Computed values

Calculations on Cr2VO6 in Pna21 with r²SCAN+U yield a lead of parallel spins over the best other order of 24 meV per magnetic atom. Calculations on HgTiI3 in P-6c2 with r²SCAN+rVV10 yield a volume of 41.0 Å³/atom. With DFT (PBE), we obtain for rock-salt hafnium mononitride a magnetic moment of 0.00 μB/atom. Calculations on (HClO)2(Cl2) in P21/c with r²SCAN+D4 yield a magnetic moment of 0.00 μB/atom. With r²SCAN, of the electrons alone, at long wavelengths, we obtain for Be2B3P7O24 in P2/c a birefringence of 0.013 and a refractive index of 1.622. With r²SCAN+rVV10, we obtain for LiY3SiSe6S in P63 a largest longitudinal piezoelectric stress coefficient of 1.90 C/m², a largest longitudinal piezoelectric strain coefficient of 102.7 pC/N, a largest longitudinal piezoelectric voltage coefficient of 254.7 mV m/N, a largest piezoelectric shear coefficient of 114.6 pC/N, a hydrostatic piezoelectric coefficient of 13.8 pC/N and a largest coupling of a longitudinal thickness vibration of 25.1 %. Calculations on cotunnite-type SnCl2 in Pnma with r²SCAN+rVV10 yield a volume of 26.2 Å³/atom. In the lab, SnCl2 (Pnma) shows a volume of 26.49 Å³/atom (diffraction). With r²SCAN+rVV10, we obtain for TaSbBrF7 in P1 a magnetic moment of 0.00 μB/atom. With DFT (PBEsol), we obtain for zinc-blende boron phosphide (-2.4% biaxial strain in the (001) plane) (remark: without LO-TO splitting) a highest zone-center phonon of 842 cm-1. In experiments on unstrained BP (zinc blende, F-43m), the highest zone-centre phonon is 794 cm⁻¹ (300 K, Raman scattering). Calculations on a sheet of BiSbSeTe2 in R3m (3 layers) with PBE+D3(BJ) yield a cleavage energy of 0.51 J/m2. With DFT (PBE), we obtain for ordered TiGe0.5Si1.5 in C2 a density of states within about 0.2 eV of the Fermi level of 0.370 states/eV per atom. With DFT (PBE), we obtain for Ti2CGe MAX phase a density of states within about 0.4 eV of the Fermi level of 0.425 states/eV per atom.